r2SCAN+U gives Ba2MnV2O8(OH) (P21/m) a magnetisation of 0.23 T.
r2SCAN predicts that AmTaF7 (#11) has a magnetisation of 0.69 T.
r2SCAN+U predicts that KNp6O18 (P1) has a magnetisation of 0.026 T.
r2SCAN predicts that NiIr4CuGa2 (P4/mmm) has a magnetisation of 0.24 T and a spin polarisation at Fermi level of -16 %.
r2SCAN+rVV10 gives EuSn2Br6 (#166) a magnetisation of 0.26 T and a spin polarisation at Fermi level of 78 %.
r2SCAN gives Co2AlSi (#123) a magnetisation of 0.33 T and a spin polarisation at Fermi level of 53 %.
r2SCAN predicts that CoNi14Al (#38) has a magnetisation of 0.73 T and a spin polarisation at Fermi level of -67 %.
r2SCAN predicts that Eu5Si3 (I4/mcm) has a magnetisation of 1.82 T and a spin polarisation at Fermi level of 86 %.
r2SCAN gives CePd2As2 (#139) a magnetisation of 0.11 T and a spin polarisation at Fermi level of 11 %. As measured, CePd2As2 (I4/mmm) has a saturation moment per atom of 0.4 μB (tetragonal ThCr2Si2-type, single crystal, in a saturating field, 2 K, isothermal magnetisation).
r2SCAN gives CuMg2F6 (#64) a magnetisation of 0.12 T.
r2SCAN+U predicts that LaMn3Ti4O12 (Im-3) has a magnetisation of 0.85 T and a spin polarisation at Fermi level of 99 %.
r2SCAN predicts that Cs2RbHgF6 (#225) has a magnetisation of 0.053 T and a spin polarisation at Fermi level of -100 %.
r2SCAN gives EuCo8P5 (#59) a magnetisation of 0.80 T and a spin polarisation at Fermi level of 35 %.
r2SCAN gives Zr3Fe5Co3Al (R3m) a magnetisation of 0.91 T and a spin polarisation at Fermi level of -23 %.
r2SCAN predicts that Y2Sc3PuS6 (C2/m) has a magnetisation of 0.27 T and a spin polarisation at Fermi level of -8 %.
r2SCAN gives Fe15Ni (#221) a magnetisation of 2.53 T and a spin polarisation at Fermi level of -60 %.